Simulation summary

wurtzite cadmium monosulfide, +2% uniaxial strain along [0001]; Stillinger-Weber (force field); mean atomic volume: 25.1 Å3/atom; vs measured: unstrained CdS (P63mc): volume 25.12 Å³/atom (diffraction)
Rb2Li2PuO6 (No. 166); r2SCAN; valence band effective density of states Nv at 300 K: 6.1e+20 cm⁻³; ΔE to next VB (same spin): 0.06 eV; separation of the valence-band edges of the two spin channels: 0.05 eV